Simulation summary

compound  space group  system  experiment  functional  remark  result
HfN4YZr2  R3m  -  -  r2SCAN meta-GGA  -  E_f -2.0 eV atom⁻¹
Mg4Ag3Sn  R-3m  -  -  MACE-MPA-0 (machine-learned potential)  without LO-TO splitting  top zone-centre optical mode 209 cm^-1
TiAl3-type Pd3Ta  -  -  volume 15.01 Å³/atom (diffraction)  SevenNet-l3i5 (machine-learned potential)  -  V/N 16 Å³ per atom
AlPO4  P21  +2.4% biaxial strain in the (001) plane, other dimensions held  -  PET-OMat-S (machine-learned potential)  -  lowest q = 0 optical phonon frequency ν_opt (minus sign if imaginary) 13.08 cm^-1
MnSe4SnZn  Imma  -  -  r2SCAN meta-GGA  -  C44 37.2 GPa; C55 33.7 GPa; C66 15.5 GPa
Co2B (211) [I4/mcm]/SbI3 (10-11) [R-3]  -  -  -  r²SCAN+rVV10  this method failed a lab check: work of separation  ideal work of separation 1.27 J m⁻²
F2O4Rb5Tc  Amm2  -  -  r2SCAN meta-GGA  -  Rb 4p PDOS per atom integrated over occupied states 6.0; occupied Rb 4p band center relative to the valence band maximum -12.14 eV; Tc 4d PDOS per atom integrated over occupied states 4.7; occupied Tc 4d band center relative to the valence band maximum -5.04 eV; O 2p PDOS per atom integrated over occupied states 5.0; occupied O 2p band center relative to the valence band maximum -4.31 eV
H6LaPd3(10-11) slab  R3  -  -  r²SCAN+rVV10  -  γ_surf 0.9 J m⁻²